First-principles data

r2SCAN predicts that Ba(BH4)2 in R-3 has a density of 2.64 g/cm^3 and a cohesive energy (E_coh) of 3.46 eV per atom.
G0W0 with spin-orbit coupling predicts that α-TeO2 has a calculated bandgap of 4.5 eV. Measurements on TeO2 (P41212) find an optical gap of 3.69 eV (from a Tauc plot for an indirect gap, at room temperature, by diffuse reflectance, on a powder).
r2SCAN predicts that PaNpO2F6 in R-3 has a density of 7.81 g/cm^3 and a cohesive energy (E_coh) of 5.97 eV per atom.
SevenNet-0 (machine-learned potential) predicts that Rb in I4/mmm (remark: doubtful: the result may have an error that comes from the set-up or the analysis) has a V/N of 103 Å³ per atom. As measured, Rb (Im-3m) has a volume of 88.70 Å³/atom (90 K, diffraction).